DFT results

tetragonal Bi2OSe2 in P4/nmm
functional: GW (G₀W₀@r2SCAN)
calculated smallest valence-to-conduction band separation at the same k-point: 1.22 eV
quasiparticle renormalization factor Z at the VBM: 0.76
Z_CBM: 0.78
calculated energy gap including spin-orbit interaction: 0.63 eV
calculated minimum direct band gap with spin-orbit coupling: 0.63 eV

tetragonal Mg5TeSe4 in I-4
functional: HSE06
calculated smallest valence-to-conduction band separation at the same k-point: 3.42 eV
calculated energy gap including spin-orbit interaction: 3.24 eV

orthorhombic Sr3TaAs3O in Pnma
functional: r2SCAN+rVV10
calculated smallest valence-to-conduction band separation at the same k-point: 1.58 eV
calculated energy gap including spin-orbit interaction: 1.52 eV

cubic Ba2NpTiO6 in Fm-3m
functional: HSE06
calculated smallest valence-to-conduction band separation at the same k-point: 2.80 eV

La3SbTe3 in P213
functional: HSE06
calculated smallest valence-to-conduction band separation at the same k-point: 1.10 eV

tetragonal strontium chloride in P42/mnm
functional: HSE06
calculated smallest valence-to-conduction band separation at the same k-point: 6.63 eV
measured: SrCl2 (Fm-3m): band gap = 7.5 eV (Cl K and L2)

triclinic C12H9Br2NO2S in P-1
functional: r2SCAN+rVV10
calculated smallest valence-to-conduction band separation at the same k-point: 3.45 eV

CuAl5Te8 in P-42m
functional: HSE06
calculated smallest valence-to-conduction band separation at the same k-point: 1.74 eV
calculated energy gap including spin-orbit interaction: 1.55 eV
calculated minimum direct band gap with spin-orbit coupling: 1.55 eV

monoclinic MnNbVO6 in P21/m
functional: HSE06
calculated smallest valence-to-conduction band separation at the same k-point: 2.46 eV

monoclinic Be2Si2As3P in C2
functional: GW (G₀W₀@r2SCAN)
calculated smallest valence-to-conduction band separation at the same k-point: 1.95 eV
quasiparticle renormalization factor Z at the VBM: 0.79
Z_CBM: 0.80
calculated energy gap including spin-orbit interaction: 1.81 eV
calculated minimum direct band gap with spin-orbit coupling: 1.88 eV

triclinic ZnSnSiO5 in P-1
functional: r2SCAN+rVV10
calculated smallest valence-to-conduction band separation at the same k-point: 0.70 eV

spinel CuIn5S8
functional: HSE06
calculated smallest valence-to-conduction band separation at the same k-point: 1.17 eV
calculated energy gap including spin-orbit interaction: 1.08 eV
measured: CuIn5S8 (alloy, Fd-3m): smallest direct gap = 1.62 eV (300 K, photoresponse edge of a surface barrier), band gap = 1.35 eV (0 K, intrinsic resistivity and Hall effect)

monoclinic PbGdFeTiO6 in Pc
functional: HSE06
calculated smallest valence-to-conduction band separation at the same k-point: 2.72 eV
calculated energy gap including spin-orbit interaction: 2.60 eV

rhombohedral CaCu3Mn3RuO12 in R-3
functional: HSE06
calculated smallest valence-to-conduction band separation at the same k-point: 1.11 eV

cubic HfSnF6 in Fm-3m
functional: HSE06
calculated smallest valence-to-conduction band separation at the same k-point: 5.76 eV
calculated energy gap including spin-orbit interaction: 5.67 eV
calculated minimum direct band gap with spin-orbit coupling: 5.67 eV

cubic boron antimonide in F-43m
functional: HSEsol
calculated smallest valence-to-conduction band separation at the same k-point: 3.68 eV
calculated energy gap including spin-orbit interaction: 1.06 eV
density ρ: 6.28 g/cm3
signed distance to the hull of all other phases (positive above): 297 meV/atom